DFT results

We ran r2SCAN+rVV10 on rhombohedral Ca2S [R-3m, rhombohedral] and found that its energy above hull is 61 meV/atom, its cohesive energy is 4.10 eV/atom, its states at Fermi level is 0.37 per eV per atom, its unenhanced Sommerfeld coefficient is 2.58 mJ/(mol K²) and its density is 2.10 g/cm³. When trigonal NiSe2 [P-3m1, trigonal] is calculated with r2SCAN+rVV10, the energy above hull is 5 meV/atom, the cohesive energy is 3.78 eV/atom, the states at Fermi level is 0.43 per eV per atom, the unenhanced Sommerfeld coefficient is 3.06 mJ/(mol K²) and the density is 6.64 g/cm³. In the lab, NiSe2 (Pa-3) shows a Sommerfeld coefficient of 8.49 mJ/(mol K²) (by heat capacity) and a density of 6.7948 g/cm³ (300 K). We ran r2SCAN+U on monoclinic Ca2AlMoO6 [P21/c, monoclinic] and found that its isochoric heat capacity (50 K) is 17 J/(mol K), its isochoric heat capacity (100 K) is 68 J/(mol K), its isochoric heat capacity (200 K) is 147 J/(mol K), its isochoric heat capacity (298 K) is 189 J/(mol K), its isochoric heat capacity (600 K) is 231 J/(mol K) and its isochoric heat capacity (1000 K) is 242 J/(mol K). When rhombohedral V2WMn2 [R-3m, rhombohedral] is calculated with PBEsol+DMFT, the electronic heat capacity coefficient γ is 16.535 mJ/(mol K²). We ran r2SCAN on BiInO4 [P2/c] and found that its isochoric heat capacity (50 K) is 21.6 J/(mol K), its isochoric heat capacity (100 K) is 52.8 J/(mol K), its isochoric heat capacity (200 K) is 95.4 J/(mol K), its isochoric heat capacity (298 K) is 118.2 J/(mol K), its isochoric heat capacity (600 K) is 139.8 J/(mol K) and its isochoric heat capacity (1000 K) is 145.8 J/(mol K). When tetragonal Pd5Pt4Ga4 [I4/m, tetragonal] is calculated with r2SCAN, the energy above hull is 33 meV/atom, the cohesive energy is 4.76 eV/atom, the states at Fermi level is 0.36 per eV per atom, the unenhanced Sommerfeld coefficient is 11.2 mJ/(mol K²), the density is 13.73 g/cm³ and the formation energy with spin-orbit coupling is -0.544 eV/atom. We ran r2SCAN+rVV10 on trigonal Mn2Ga2Se5 [P-3m1, trigonal] and found that its vibrational entropy (50 K) is 47.7 J/(mol K), its vibrational entropy (100 K) is 128.7 J/(mol K), its vibrational entropy (200 K) is 254.7 J/(mol K), its vibrational entropy (298 K) is 338.4 J/(mol K), its vibrational entropy (600 K) is 490.5 J/(mol K) and its vibrational entropy (1000 K) is 604.8 J/(mol K). When Mg4In7Sn [P-1] is calculated with r2SCAN, the energy above hull is 62 meV/atom, the cohesive energy is 2.30 eV/atom, the states at Fermi level is 0.38 per eV per atom, the unenhanced Sommerfeld coefficient is 10.8 mJ/(mol K²), the density is 5.86 g/cm³ and the formation energy with spin-orbit coupling is -0.060 eV/atom. We ran PBEsol on wurtzite GaN [P63mc, hexagonal] and found that its entropy at 298.15 K is 32.96 J/(mol K). In the lab, it shows a standard entropy of 36.5 J/(mol K) (powder, 298 K, heat-capacity calorimetry). We ran PBEsol+DMFT on epsilon-Ni3N (+3% (10-10) biaxial strain) and found that its electronic heat capacity coefficient γ is 9.264 mJ/(mol K²). When triclinic NaFe4Sb12 [P1, triclinic] is calculated with PBEsol+DMFT at 600 K with a fixed double counting, the magnetic ions' share of the states at the poorer edge of the gap by DMFT, taken as 0 if there is no gap or a wide band sets it is 0.00 % and the electronic heat capacity coefficient by DMFT is 71 mJ/(mol K²). Experiment gives NaFe4Sb12 (Im-3) a Sommerfeld coefficient of 145 mJ/(mol K²) (below 14 K, from the heat capacity, on a polycrystal). When tetragonal Ba2Pt4SnBi3 [P-4m2, tetragonal] is calculated with r2SCAN+rVV10, the energy above hull is 34 meV/atom, the cohesive energy is 4.71 eV/atom, the states at Fermi level is 0.55 per eV per atom, the unenhanced Sommerfeld coefficient is 13.0 mJ/(mol K²), the density is 11.72 g/cm³ and the formation energy with spin-orbit coupling is -0.632 eV/atom. When CrB-type NbB is calculated with PBEsol+DMFT, the electronic heat capacity coefficient γ is 1.268 mJ/(mol K²). Experimentally, it has a Sommerfeld coefficient of 1.39 mJ/(mol K²) (traces of Nb3B2). We ran r2SCAN+DMFT at 600 K with a fixed double counting on rhombohedral Ti4Mn4N [R-3m, rhombohedral] (double counting: fixed, bands: r2scan, kelvin: 600) and found that its magnetic ions' share of the states at the poorer edge of the gap by DMFT, taken as 0 if there is no gap or a wide band sets it is 0.00 % and its electronic heat capacity coefficient by DMFT is 27.9 mJ/(mol K²). When trigonal ordered Hf0.75Ti0.25Sb0.5P0.5 [P3m1, trigonal] is calculated with r2SCAN, the energy above hull is 3 meV/atom, the cohesive energy is 5.53 eV/atom, the states at Fermi level is 0.25 per eV per atom, the unenhanced Sommerfeld coefficient is 1.20 mJ/(mol K²), the density is 9.26 g/cm³ and the formation energy with spin-orbit coupling is -1.079 eV/atom. When monoclinic RuCo2Ni2 [C2/m, monoclinic] is calculated with PBEsol+DMFT, the electronic heat capacity coefficient γ is 45.675 mJ/(mol K²). We ran r2SCAN on orthorhombic Ca3MgSn2 [Ibam, orthorhombic] and found that its vibrational entropy (50 K) is 30.0 J/(mol K), its vibrational entropy (100 K) is 88.2 J/(mol K), its vibrational entropy (200 K) is 174.6 J/(mol K), its vibrational entropy (298 K) is 231.0 J/(mol K), its vibrational entropy (600 K) is 333.0 J/(mol K) and its vibrational entropy (1000 K) is 409.2 J/(mol K). We ran PBEsol+DMFT on orthorhombic Mg3HfTi2Ag6 [Cmmm, orthorhombic] (+2% [100] uniaxial strain) and found that its electronic heat capacity coefficient γ is 42.25 mJ/(mol K²). When melt-quenched amorphous Ni0.64Zr0.19Ti0.17 is calculated with r2SCAN (remark: a learned potential made the glass; some cells are partly ordered), the states at Fermi level is 0.76 per eV per atom and the bare Sommerfeld coefficient is 2.2 ×10⁻⁴ k_B/K per atom. We ran a learned potential, harmonic, at constant volume, without any electrons' part, on a structure that the potential relaxed and DFT didn't on tetragonal Na4Li2Fe3P4O16 [I-42d, tetragonal] and found that its harmonic heat capacity at 298 K by a learned potential is 505 J/(mol K). When tetragonal Fe2Pt3Zn [P4/mmm, tetragonal] is calculated with r2SCAN, the energy above hull is 5 meV/atom, the cohesive energy is 5.07 eV/atom, the states at Fermi level is 0.46 per eV per atom, the unenhanced Sommerfeld coefficient is 6.48 mJ/(mol K²), the density is 15.07 g/cm³ and the formation energy with spin-orbit coupling is -0.413 eV/atom. We ran r2SCAN+rVV10 on BaNiPaSe4 [P21/m] and found that its energy above hull is 48 meV/atom, its cohesive energy is 5.04 eV/atom, its states at Fermi level is 0.25 per eV per atom, its unenhanced Sommerfeld coefficient is 4.20 mJ/(mol K²), its density is 7.20 g/cm³ and its formation energy with spin-orbit coupling is -1.501 eV/atom. We ran r2SCAN on tetragonal AgAu3 [I4/mmm, tetragonal] and found that its energy above hull is 0.0 meV/atom, its cohesive energy is 3.34 eV/atom, its states at Fermi level is 0.26 per eV per atom, its unenhanced Sommerfeld coefficient is 2.44 mJ/(mol K²), its density is 16.62 g/cm³ and its formation energy with spin-orbit coupling is -0.054 eV/atom. We ran r2SCAN on monoclinic BaMg3Sn2 [C2/m, monoclinic] and found that its energy above hull is 16 meV/atom, its cohesive energy is 2.75 eV/atom, its states at Fermi level is 0.24 per eV per atom, its unenhanced Sommerfeld coefficient is 3.36 mJ/(mol K²), its density is 4.29 g/cm³ and its formation energy with spin-orbit coupling is -0.470 eV/atom. We ran r2SCAN on NiAl in which bismuth replaces 1 of 10 aluminum atoms (remark: it fails the test of stability) and found that its volume change on forming from the elements is -13.27 %, its heat of formation is -0.4954 eV/atom and its energy above competing phases is 0.1237 eV/atom. When MgCd2STe2 [I-4m2] is calculated with PET-OMAD-S (machine-learned potential), the lowest optical phonon at the zone centre (negative if imaginary) is 35.54 cm⁻¹, the mean linear thermal expansion coefficient at 300 K is 3.309 10⁻⁶/K, the mean Grüneisen parameter at 300 K is 0.333, the heat capacity at constant pressure at 300 K is 142.56 J/(mol K) and the entropy at 298.15 K is 249.24 J/(mol K). When tetragonal Ti10CrSb5 [I422, tetragonal] is calculated with r2SCAN+DMFT at 600 K with a fixed double counting, the magnetic ions' share of the states at the poorer edge of the gap by DMFT, taken as 0 if there is no gap or a wide band sets it is 0.00 % and the electronic heat capacity coefficient by DMFT is 42.2 mJ/(mol K²). When tetragonal MnFeAs is calculated with r2SCAN, the vibrational entropy (50 K) is 7.2 J/(mol K), the vibrational entropy (100 K) is 29.1 J/(mol K), the vibrational entropy (200 K) is 68.4 J/(mol K), the vibrational entropy (298 K) is 95.4 J/(mol K), the vibrational entropy (600 K) is 146.1 J/(mol K) and the vibrational entropy (1000 K) is 183.9 J/(mol K). We ran r2SCAN on orthorhombic PtGeS [Pca21, orthorhombic] and found that its vibrational entropy (50 K) is 5.4 J/(mol K), its vibrational entropy (100 K) is 22.2 J/(mol K), its vibrational entropy (200 K) is 56.1 J/(mol K), its vibrational entropy (298 K) is 81.6 J/(mol K), its vibrational entropy (600 K) is 130.8 J/(mol K) and its vibrational entropy (1000 K) is 168.6 J/(mol K). When monoclinic Ca2AuGe2 [C2/m, monoclinic] is calculated with r2SCAN, the energy above hull is 11 meV/atom, the cohesive energy is 3.84 eV/atom, the states at Fermi level is 0.29 per eV per atom, the unenhanced Sommerfeld coefficient is 3.45 mJ/(mol K²), the density is 6.20 g/cm³ and the formation energy with spin-orbit coupling is -0.776 eV/atom. When tetragonal TiTaBi [P4/nmm, tetragonal] is calculated with r2SCAN+rVV10, the energy above hull is 51 meV/atom, the cohesive energy is 5.39 eV/atom, the states at Fermi level is 0.81 per eV per atom, the unenhanced Sommerfeld coefficient is 5.73 mJ/(mol K²), the density is 11.03 g/cm³ and the formation energy with spin-orbit coupling is -0.111 eV/atom. When cubic ZrTiMoPd [F-43m, cubic] is calculated with r2SCAN, the energy above hull is 81 meV/atom, the cohesive energy is 5.36 eV/atom, the states at Fermi level is 0.44 per eV per atom, the unenhanced Sommerfeld coefficient is 4.12 mJ/(mol K²) and the density is 8.40 g/cm³.